DFT results

At the BLYP level, W₅B₂₁ in P6₃/m shows an isotropic shear modulus of 224 GPa, an isotropic Young's modulus of 523 GPa and an isotropic Poisson's ratio of 0.167.
According to vdW-DF3-opt2, YLF (YLiF₄) has an isotropic shear modulus of 31.5 GPa, an isotropic Young's modulus of 84.2 GPa, an isotropic Poisson's ratio of 0.334, an elastic constant C11 of 121 GPa, an elastic constant C12 of 57.7 GPa and an elastic constant C13 of 62.6 GPa. Measurements on YLiF4 (I41/a) find a shear modulus of 32 GPa, a Young's modulus of 75 GPa (tetragonal, single crystal, 300 K), a Poisson's ratio of 0.31 (Voigt average of ultrasonic elastic constants), a C11 of 121 GPa (tetragonal, single crystal, 298 K), a C12 of 60.9 GPa (ultrasonic) and a C13 of 52.6 GPa (tetragonal, single crystal, 298 K).